DFT-PBEsol run on CuScS₂ (P3m1) finished: entropy at 298.15 K = 113.56 J/(mol K)
DFT-PBEsol run on sellaite (magnesium difluoride) (MgF2) finished: entropy at 298.15 K = 57.66 J/(mol K) [experimental value: standard entropy = 57.2 J/(mol K) (rutile, 298 K)]
DFT-PBEsol run on cubic titanium monocarbide (TiC) finished: directionally averaged linear coefficient of thermal expansion (CTE) at 300 K = 5.562 ppm/°C, Grüneisen parameter at 300 K = 1.564, CP(T = 300 K) = 34.18 J/(mol K), entropy at 298.15 K = 23.80 J/(mol K) [experimental value: linear thermal expansion coefficient = 7.4 10⁻⁶/K (mean value), heat capacity = 33.8 J/(mol K) (NaCl type), standard entropy = 24.23 J/(mol K) (298 K)]
PBEsol with the coupling to phonons run on NaCl-type tin monoarsenide finished: electronic specific heat coefficient γ = 2.19 mJ/(mol K²) [experimental value: Sommerfeld coefficient = 2.18 mJ/(mol K²)]